Calculated properties

[r²SCAN] Pd5SnP [P4/mmm, tetragonal]: volume = 16 Å³/atom
[PET-MAD-S 1.6 (machine-learned potential)] KZnAs [P4/nmm, tetragonal]: volume = 24 Å³/atom; vs measured: KZnAs (P63/mmc): volume = 26.43 Å³/atom (diffraction)